Calculated properties

Compound & Symmetry & System & Functional & Remark & Result & observed \\
\hline
Gd(NO$_{3}$)$_{3}$·6H$_{2}$O & P$\bar{1}$ & - & r2SCAN+rVV10 & - & hull distance 0.0 meV/atom; cohesive energy 3.98 eV atom⁻¹; D$_{calc}$ 2.56 g/cm³ & density 2.332 g/cm³ \\
Mo$_{2}$NbTi$_{2}$ & R$\bar{3}$m & (11$\bar{2}$0)-oriented surface & the study of adsorption in HSE06 (starting from r2SCAN's structures) & - & O adsorption energy (HSE06) -2.90 eV & - \\
B2 CuPd & Pm$\bar{3}$m & at 16 GPa & HSE06 & - & calculated band gap 0.00 eV & CuPd (Pm-3m) at ambient pressure: band gap 0 eV (metallic, no gap) \\
orthorhombic PdS$_{2}$ & - & - & MS2 & - & calculated lowest direct bandgap 1.45 eV & - \\
Ca3Al2P4 & C2/c & Al vacancy & r2SCAN with HSE06 band edges & further charges may be stable & ε(3+/+) − E$_{v}$ 0.11 eV; E$_{c}$ − ε(3+/+) 1.82 eV; ε(+/−) − E$_{v}$ 0.58 eV; E$_{c}$ − ε(+/−) 1.35 eV; ε(−/3−) − E$_{v}$ 0.97 eV; E$_{c}$ − ε(−/3−) 0.95 eV & - \\
InMgSc$_{3}$ & Cmcm & (100)-oriented surface & r2SCAN & - & work function φ 3.64 eV & - \\
Mn$_{5}$CuO$_{12}$ & C2/m & - & r2SCAN+U+rVV10 & - & D$_{calc}$ 4.71 g/cm³ & - \\
Ag5SbS4 & Immm & - & r2SCAN & - & normalized first moment of the occupied S 3p projected density of states about the VBM -3.86 eV & - \\
Zr2W3B3 & P2/m & - & r2SCAN & - & volume per atom 13.3 Å3/atom & - \\
Li$_{5}$KF$_{6}$ & C2/m & - & AFQMC & - & cohesive energy 4.228 eV atom⁻¹ & - \\
Ti2TaP2 & P4/mbm & - & r2SCAN & metallic, and in good metals electrons carry most of the heat & bulk modulus divided by modulus of rigidity 1.78; longitudinal sound velocity 6.27 km s⁻¹; transverse acoustic velocity 3.56 km s⁻¹; v$_{m}$ 3.95 km s⁻¹; T$_{Debye}$ 482 K; theoretical minimum κ$_{L}$ 1.2 W/m-K & - \\
AgC$_{2}$N$_{2}$H$_{4}$S & P$\bar{1}$ & - & r2SCAN+rVV10 & - & C$_{44}$ 6.1 GPa; C$_{55}$ 19.4 GPa; C$_{66}$ 6.8 GPa; C$_{14}$ -0.8 GPa; C$_{15}$ -17.7 GPa; C$_{16}$ -2.4 GPa & - \\
BaLaCu2Ge2 & P-3m1 & - & r2SCAN & - & number of 5p electrons per barium atom in filled states 6.0; occupied Ba 5p band center relative to the Fermi level -13.47 eV; number of 5d electrons per lanthanum atom in filled states 2.0; occupied La 5d band center relative to the Fermi level -2.28 eV; number of 4f electrons per lanthanum atom in filled states 0.2; occupied La 4f band center relative to the Fermi level -1.30 eV & - \\
In$_{6}$Ba$_{11}$O$_{3}$ & I4/mcm & (001)-oriented surface, outermost layer 2 Ba, subsurface Ba$_{3}$In$_{6}$ & r2SCAN & - & work function φ 1.82 eV & - \\
monoclinic YbN3O9 & P21/c, No. 14 & - & r2SCAN+rVV10 & - & n-type DOS effective mass 26 m0; effective density of states for electrons at T = 300 K 3.4e+21 per cm³; CB1–CB2 separation within the CBM spin channel 0.00 eV; m$_{h}$* 7.8 m0; in-plane hole effective mass m*$_{h}$,∥ 5.2 m0; hole DOS effective mass 11 m0 & - \\
Ag$_{9}$Cr$_{2}$Ti & P4/mmm & on the lattice of TiCr2Pt9 & MACE-MPA-0 (machine-learned potential) & - & elastic modulus C$_{44}$ 88.05 GPa; VRH Poisson's ratio 0.381; longitudinal wave velocity of the polycrystalline aggregate 5.191 km s⁻¹; S-wave velocity of the polycrystalline material 2.273 km s⁻¹; Debye temperature Θ$_{D}$ from the average sound velocity 308.3 K & - \\